Computed values

Formula	Symmetry	System	measured	Functional	Remark	Result
melt-quenched amorphous SiO₂–K₂O (85.1 mol% SiO₂, 14.9 mol% K₂O)	-	-	-	r2SCAN+rVV10	a learned potential made the glass	mass density ρm 2.267 g/cm3; Young's modulus of elasticity 42.007 GPa; average coordination number of the cations 4.678; average nearest-neighbor bond length 2.088 angstrom; formation energy per atom (E_form) -2.857 eV atom⁻¹
Cu3Au-type TiPt₃	-	uniaxial [001] strain of +1%, laterally clamped	-	PBEsol	-	E(ε) − E(0) 1.717 meV atom⁻¹; stress along the uniaxial loading direction (positive for tension) 3.717 GPa
Ba₂Au₃GaSb₄	No. 115	-	-	r2SCAN+rVV10	-	calculated band-gap energy (incl. SOC) 0.00 eV
NiPtF₆	No. 148	-	-	r2SCAN+U	-	mean Ni on-site force constant 219 N/m; mean Pt on-site force constant 828 N/m; mean F on-site force constant 170 N/m
CeCmV₂O₈	No. 119	-	-	r2SCAN+U shifted to the HSE06 gap	-	calculated energy difference ΔE (absorption onset minus band gap) 0.01 eV; direct absorption onset at α = 10 μm⁻¹ 5.14 eV; α at 589 nm (direct transitions only) 2.5 per μm; theoretical maximum power conversion efficiency of a 0.5 μm thick solar cell from direct absorption 20.8 %
Y3BiO7	P-1	Y on Bi's site, site 1b at 0 0 0.5, in equilibrium with the phases into which the crystal would decompose	-	r2SCAN with HSE06 band edges	further charges may be stable	defect formation energy at the valence band maximum (q = -1) 3.33 eV; defect formation energy at the valence band maximum (q = -2) 4.41 eV
ScInWO₆	No. 163	-	-	r2SCAN	-	E_form -2.60 eV atom⁻¹
Bi2Se2Te	I4/mmm	-	Bi2Se2Te (alloy, R-3m): band gap 0.25 eV (ARPES at 10-80 K)	HSE06	-	calculated bandgap 0.00 eV
YInSe2	R3m	-	-	HSE06	-	calculated bandgap 1.00 eV
Mg₃PN	No. 127	holes	-	HSE06 with spin–orbit coupling	-	300 K Seebeck coefficient when doped to 1e+18 carriers per cubic centimeter 477 μV K⁻¹; 300 K Seebeck coefficient when doped to 1e+19 carriers per cubic centimeter 285 μV K⁻¹; 300 K Seebeck coefficient when doped to 1e+20 carriers per cubic centimeter 119 μV K⁻¹; 300 K Seebeck coefficient when doped to 1e+21 carriers per cubic centimeter 37 μV K⁻¹
AgCuCdSiSe₄	No. 82	n-type carriers	-	HSE06 with spin–orbit coupling	-	highest power factor normalised by the relaxation time at 300 K 1.5 ×10¹⁰ W/(m K² s); highest power factor normalised by the relaxation time at 600 K 4.0 ×10¹⁰ W/(m K² s); highest power factor normalised by the relaxation time at 900 K 7.2 ×10¹⁰ W/(m K² s)
Rb₂PbMgBr₆	No. 14	-	-	r2SCAN+rVV10	-	centroid of the occupied Br 4p PDOS (E_VBM = 0) -1.36 eV
Tl₄O₃	No. 11	-	-	r2SCAN+rVV10	-	conduction-band effective mass at 3° from the a axis 0.21 m_0; electron mass 3° off the ab-plane normal 0.31 m_0; me* along b 0.39 m_0
melt-quenched amorphous C₄₀N₂₂Si₃₈ (mass density 2.234 g cm⁻³)	-	-	-	r2SCAN+rVV10	a learned potential made the glass; this method failed its lab check; its conductivities tend to be low	Allen–Feldman thermal conductivity κAF at 300 K 1.00 W m⁻¹ K⁻¹; heat diffusivity at 300 K 0.576 mm²/s
YFeNi	No. 74	-	-	r2SCAN	metallic, and in good metals electrons carry most of the heat	Pugh's ratio B/G 2.19; longitudinal elastic wave velocity (vl) 4.86 km s⁻¹; speed of sound (transverse waves) 2.59 km s⁻¹; average speed of sound 2.89 km s⁻¹; θD 341 K; theoretical minimum κL 0.88 W m⁻¹ K⁻¹
PdAs₂O₆	No. 162	-	-	r2SCAN	-	mean Bader charge on palladium atoms 1.24 e; mean Bader charge on arsenic atoms 2.87 e; mean Bader charge on oxygen atoms -1.16 e
Zr₂Si	No. 157	Sn-for-Si substitution (Sn(Si)) (site 1 of 2), substitution level 1/9	-	LDA	-	electronic density of states near the Fermi level (within about 0.4 eV) 0.829 states/eV per atom
Sc₂Au₂Ga	No. 127	-	-	r2SCAN	-	Drude plasma frequency 4.17 eV; square root of the mean-square Fermi velocity 4.69 ×10⁵ m/s; λ × ρ0 14.6 ×10⁻¹⁶ Ω m²; minimum plasma energy ħω_p 2.99 eV; ωp,max 5.86 eV; resistivity–mean free path product along the best axis 8.06 ×10⁻¹⁶ Ω m²
Nd2MgTiO6	P21/c	-	-	r2SCAN	-	root-mean-square displacement of Nd along one axis at 298 K 0.069 angstrom; root-mean-square displacement of Mg along one axis at 298 K 0.066 angstrom; root-mean-square displacement of Ti along one axis at 298 K 0.062 angstrom; root-mean-square displacement of O along one axis at 298 K 0.076 angstrom
YNi₃AuB	No. 191	-	-	r2SCAN	-	EFG tensor eigenvalue Vzz for Ni 2.10 ×10²¹ V/m²; quadrupole asymmetry parameter for nickel 0.95; Ni quadrupolar coupling constant CQ (absolute value) 8.23 MHz; highest ν_NQR(Ni) 4.69 MHz; quadrupole asymmetry parameter for boron 0.00
α-ZrW₂O₈	-	-	a = 9.149 Å (298 K, powder X-ray diffraction)	BEEF-vdW	-	cell parameter a 9.308 angstrom
ThRu₃Si₂	No. 193	-	-	r2SCAN	-	V/N 16.3 A^3/atom
Ba₃MgIr₂O₉	No. 194	-	-	r2SCAN	-	root-mean-square displacement of Ba along one axis at 0 K 0.036 angstrom; root-mean-square displacement of Mg along one axis at 0 K 0.050 angstrom; root-mean-square displacement of Ir along one axis at 0 K 0.026 angstrom; root-mean-square displacement of O along one axis at 0 K 0.058 angstrom
orthorhombic Ni₂Si(001)/tetragonal NbAs(001)	-	-	-	r2SCAN+rVV10	-	shortest interfacial contact distance 2.26 angstrom
antifluorite Na2Se	Fm-3m	Na vacancy	-	r2SCAN+rVV10 with HSE06 band edges	further charges may be stable	acceptor ionization energy (0/−) 1.14 eV; (0/−) charge transition level below the CBM 1.91 eV
CdNpTiO₆	No. 163	-	-	r2SCAN+U	-	EFG tensor eigenvalue Vzz for O -3.72 ×10²¹ V/m²; quadrupole asymmetry parameter for oxygen 0.45; O quadrupolar coupling constant CQ (absolute value) 2.30 MHz; highest ν_NQR(O) 0.666 MHz
Ag₂SnSeS₂	No. 36	-	-	r2SCAN+rVV10	-	incompressibility 53 GPa
Fm-3m CoSi2(110) on Pcca BiGaO3(001)	-	-	-	r2SCAN+rVV10	-	shortest interfacial contact distance 1.69 angstrom; dipole potential step across the interface 0.08 eV
TbS₂	No. 129	-	-	r2SCAN	-	occupation n_5d per Tb atom 1.9; occupation n_3p per S atom 4.5; band center ε_3p − EF of occupied S states -3.41 eV
MnRuBi₂P₂	No. 6	-	-	r2SCAN	-	average bond length from P to its 4 closest atoms 2.450 angstrom; average bond length from Bi to its 4 closest atoms 2.800 angstrom
Ca3SbP	Pnma	at 600 K	-	r2SCAN+rVV10	-	lattice thermal conductivity (kL) 0.79 W m⁻¹ K⁻¹; lattice thermal conductivity without isotope scattering 0.79 W m⁻¹ K⁻¹; phonon thermal conductivity κph in grains of size 100 nm 0.74 W m⁻¹ K⁻¹; lattice contribution to the thermal diffusivity 0.59 mm²/s; CV per unit volume 1.34 MJ/(m³ K); heat-capacity-weighted anharmonic linewidth-to-frequency ratio in percent 7.9
CoPd₂In₃	No. 164	double counting: fixed, kelvin: 600	-	PBEsol+DMFT at 600 K with a fixed double counting	-	proportion of states on the magnetic ions at the poorer edge of the DMFT band gap, defined as 0 if the gap is absent or set by a broad band 0.00 %